First-principles data

At the r²SCAN level, Cs2UAs2O9 (Pmmn) shows a r²SCAN energy gap without spin-orbit interaction of 2.79 eV.
According to r²SCAN, Cs2Ga2TeS3 (Cm) has a r²SCAN energy gap without spin-orbit interaction of 2.82 eV.
According to r²SCAN, AgAl(SeO4)2 (P-3) has a r²SCAN energy gap without spin-orbit interaction of 3.09 eV.
According to r²SCAN, Bi3ReO8 (I213) has a r²SCAN energy gap without spin-orbit interaction of 3.06 eV.
According to r²SCAN, LaAuO3 (P21/m) has a r²SCAN energy gap without spin-orbit interaction of 2.04 eV.
At the r²SCAN level, Na4BaBi2 (R-3m) shows a r²SCAN energy gap without spin-orbit interaction of 0.70 eV.
According to r²SCAN, RbCdB3O6 (C2/c) has a r²SCAN energy gap without spin-orbit interaction of 4.33 eV.
At the r²SCAN level, CuSe2Cl (P21/c) shows a r²SCAN energy gap without spin-orbit interaction of 0.71 eV. Experimentally, it has a band gap of 1.45 eV.
According to r²SCAN, CsTlSiSeS2 (C2/m) has a r²SCAN energy gap without spin-orbit interaction of 2.70 eV.